Simulation summary

Q: What does r2SCAN+rVV10 give for NiV2Se4 (P-3m1, trigonal)?
A: The V/N is 19.0 Å³ per atom.
Experimentally, NiV2Se4 (C2/m) has a volume of 17.41 Å³/atom (diffraction).

Task: estimate the r2SCAN+U result for CoTaO4 (P2/c, monoclinic).
Answer: C46 21.3 GPa

Task: estimate the r2SCAN + SOC result for TiNi6Al (P4/mmm, tetragonal).
Answer: μ₀M_spin 0.07 T

Q: What does r2SCAN with HSE06 band edges give for a NbSi2/GaAs(100) stack (remark: this method failed a lab check: a barrier's change between two contacts on one III–V crystal; this method failed a lab check: a barrier's change between two nitrides or other such compounds on Si or Ge)?
A: The n-type Schottky barrier height is 0.526 eV and the p-type Schottky barrier height is 0.700 eV.